DFT results

Within r2SCAN with HSE06 band edges, interstitial F in Na5Hf2F13 (C2/m) (in the growth that favours it most) (remark: further charges may be stable) is found to have a formation energy with Fermi level at valence band top (charge 0) of 0.19 eV and a formation energy with Fermi level at valence band top (charge -1) of 3.71 eV.

Mg_Al in monoclinic AlCuTeSe (Cc) (in the growth that favours it most) was studied in r2SCAN with HSE06 band edges, where its formation energy with Fermi level in mid gap equals 0.19 eV.

Within revTPSS, hexagonal PbPt (P6_3/mmc) is found to have an energy of formation of -0.1 eV/atom. As measured, PbPt (P63/mmc) has a formation enthalpy of -69.39 kJ/mol (high-temperature direct synthesis calorimetry).

Within DFT-r2SCAN, monoclinic ZrCu3Cs2F12 (P2_1/m) is found to have a magnetisation of 0.041 T.

orthorhombic Pt2NiV (Pmmn) was studied in DFT-r2SCAN, where its net moment equals 0.0 μB/atom.

Within DFT-PBEsol, Mg2GeO4 (I-42d) (on the lattice of Mg2SiO4) is found to have a static permittivity of 10.

tetragonal SnSr4Te5 (I4) (at 300 K) was studied in r2SCAN+rVV10, where its lattice thermal conductivity equals 3.1 W/(m K), its isotopically pure lattice thermal conductivity equals 3.1 W/(m K), its lattice thermal conductivity in 100 nm grains equals 2.3 W/(m K), its lattice thermal diffusivity equals 2.7 mm²/s, its isochoric heat capacity equals 1.12 MJ/(m³ K) and its heat capacity weighted anharmonic linewidth percent of frequency equals 1.8.

Within r2SCAN + SOC, orthorhombic Rh2FeMn3As3 (Amm2) is found to have a magnetic anisotropy constant of 1.06 MJ/m³, a magnetic anisotropy energy of 0.22 meV per magnetic atom, a magnetic anisotropy field of 3.3 T, a magnetic hardness parameter of 1.42, a bound on the energy product of 132 kJ/m³ and a spin magnetisation of 0.81 T.

Within r2SCAN + SOC, conduction electrons in cubic AlDy3C (Pm-3m) (remark: The undoped crystal's own electrons and holes change the coefficient by 10 μV/K or more up to 10²⁰ per cm³ at 300 K, up to 10²⁰ at 600 K and up to 10²¹ at 900 K, and the second set's often at heavier doping and lower temperature too. Those values hang on the overlap, and on giving electrons and holes the same relaxation time. r2SCAN can close a real gap. In the DFT code and without spin-orbit coupling, HSE06 gives these bands no gap) is found to have a highest power factor over relaxation time (300 K) of 9.2 ×10¹⁰ W/(m K² s), a highest power factor over relaxation time (600 K) of 20 ×10¹⁰ W/(m K² s) and a highest power factor over relaxation time (900 K) of 29 ×10¹⁰ W/(m K² s).

Within DFT-HSE06, C on O's site in amorphous La2Hf2O7 (mean over sites) (remark: this method failed its lab check; a learned potential made the glass) is found to have a transition level above valence band (-1/-2) of 3.38 eV, a transition level below conduction band (-1/-2) of 1.96 eV, a transition level above valence band (+1/-1) of 3.50 eV, a transition level below conduction band (+1/-1) of 1.83 eV, a transition level above valence band (0/-2) of 3.49 eV and a transition level below conduction band (0/-2) of 1.84 eV.

Within r2SCAN+rVV10 and r2SCAN, rhombohedral LaSrPSe (R3m) is found to have a mean longitudinal polar phonon of 31 meV.

trigonal V8Ta3Zr (P3m1) was studied in DFT-r2SCAN, where its states at Fermi level with spin-orbit coupling equals 1.15 per eV per atom and its cohesive energy with spin-orbit coupling equals 5.50 eV/atom.

Within r2SCAN+rVV10, triclinic YPSe2S2 (P-1) (at 600 K) is found to have a median speed (heat carriers along the best direction) of 1.7 km/s and a median lifetime (heat carriers along the best direction) of 6.6 ps.

Within PBEsol+SOC, tetragonal SnNiCdSe4 (I-4) (remark: not the ground state) is found to have a density of states within about 0.2 eV of the Fermi level of 0.647 states/eV per atom, a largest spin moment on one atom of 1.076 μB and a largest orbital moment on one atom, in size of 0.131 μB.

cubic Cs3SbO3 (100) (P2_13) (top layer O, then Cs, SbO and O) was studied in r2SCAN+rVV10, where its filled surface states above valence top equals 0.64 eV, its empty surface states below conduction bottom equals 0.69 eV and its tensile surface stress averaged over directions equals 0.3 N/m.

Within DFT-r2SCAN, MgTe3 (P42/mmc) is found to have an energy of formation of -0.4 eV/atom.

monoclinic Ru2LiNa3O6 (C2/m) was studied in DFT-r2SCAN, where its mean Bader charge (Na) equals 0.87 e, its mean Bader charge (Li) equals 0.90 e, its mean Bader charge (Ru) equals 1.78 e and its mean Bader charge (O) equals -1.18 e.

Within MACE-MPA-0 (machine-learned potential), CaCo2SiGa (I4mm) (on the lattice of CaCo2SiSb) is found to have a lowest optical phonon at the zone centre (negative if imaginary) of 130.9 cm⁻¹.

Be_i in β-beryllium oxide was studied in r2SCAN with HSE06 band edges (remark: further charges may be stable), where its transition level above valence band (-2/-3) equals 8.12 eV, its transition level below conduction band (-2/-3) equals 1.02 eV, its transition level above valence band (-3/-4) equals 8.33 eV and its transition level below conduction band (-3/-4) equals 0.81 eV.

tetragonal YAsSe (P4/nmm) was studied in DFT-r2SCAN, where its states at the Fermi level equals 0.12 per eV per atom.

triclinic Al2MnSeS3 (P1) was studied in r2SCAN and HSE06, where its electronic permittivity equals 4.69, its ionic permittivity equals 2.54, its refractive index equals 2.17, its birefringence equals 0.019, its reflectance below the gap equals 0.136 and its electronic polarisability equals 20.8 Å³ per formula unit.

C15 Fe2Hf (Fd-3m) was studied in DFT-r2SCAN, where its unscreened plasma energy of free electrons equals 3.93 eV, its lowest plasmon equals 18.74 eV, its sunlight absorbed by an opaque piece equals 41 %, its daylight through a 10 nm film equals 15 % and its mean interband ε2 from 800 to 2500 nm equals 32.

Within r2SCAN + SOC, hole-type charge carriers in monoclinic Sn2SiF8 (C2/m) is found to have a Seebeck coefficient at 300 K (doping 1e+18 per cm³) of 739 μV/K, a Seebeck coefficient at 300 K (doping 1e+19 per cm³) of 541 μV/K, a Seebeck coefficient at 300 K (doping 1e+20 per cm³) of 343 μV/K and a Seebeck coefficient at 300 K (doping 1e+21 per cm³) of 148 μV/K.

Within DFT-r2SCAN, orthorhombic MoVP2 (Imm2) is found to have a plasma frequency of 4.06 eV, a rms Fermi velocity of 4.17 ×10⁵ m/s, a resistivity times mean free path of 13.0 ×10⁻¹⁶ Ω m², a lowest plasma frequency of 3.84 eV, a highest plasma frequency of 4.32 eV and a resistivity times mean free path along best axis of 12.0 ×10⁻¹⁶ Ω m².